formula & symmetry & theory & remark & result & measured \\
\hline
cubic copper(I) chloride (110) deposited on cubic SiGe(110), coincidence cell 2 & - & HSE06 & this method missed its lab check & valence band offset of the film with respect to the substrate -0.52 eV; conduction band offset of the film with respect to the substrate 0.81 eV & - \\
Ti$_2$MnPtC & #123 & r2SCAN & - & V$_{zz}$(Ti) -10.2 ×10²¹ V/m²; EFG asymmetry parameter η at the Ti site 0.24; absolute value of the nuclear quadrupole coupling constant of titanium 61.0 MHz; highest pure quadrupole resonance frequency of titanium 13.0 MHz; V$_{zz}$(Mn) -9.13 ×10²¹ V/m²; EFG asymmetry parameter η at the Mn site 0.00 & - \\
YTi$_6$Ge$_4$ & #166 & r2SCAN & - & shortest Ti–Ge bond length 2.70 Å; shortest Y–Ge bond length 2.77 Å & - \\
ZrO2 & P42/nmc & r2SCAN & - & mean atomic volume 11 Å³/atom & volume = 11.16 Å³/atom (diffraction) \\
Pb$_3$Zn$_2$STe$_4$ & #160 & PET-MAD-S 1.6 (machine-learned potential) & - & mean atomic volume 31 Å³/atom & - \\
CuHg$_2$AlS$_4$ & #82 & r2SCAN & - & maximum longitudinal piezoelectric modulus e 0.58 C/m2; highest longitudinal piezoelectric charge constant d 8.8 pC/N; largest shear piezoelectric strain coefficient 16.5 pC/N; abs(d$_h$) 0.0 pC/N; maximum longitudinal piezoelectric voltage coefficient 57.9 mV m/N; maximum thickness-mode electromechanical coupling coefficient k_t² 2.0 % & - \\
Y2Pt3Sn5 & Ibam & r2SCAN & - & partial DOS of Y 4d states at E$_F$ per eV and Y atom 0.47; partial DOS of Pt 5d states at E$_F$ per eV and Pt atom 0.19; partial DOS of Sn 5s states at E$_F$ per eV and Sn atom 0.058; partial DOS of Sn 5p states at E$_F$ per eV and Sn atom 0.22 & - \\
Y$_2$Rh$_2$Al & #71 & r2SCAN & - & C$_{44}$ 15.3 GPa; C$_{55}$ 29.0 GPa; C$_{66}$ 50.6 GPa & - \\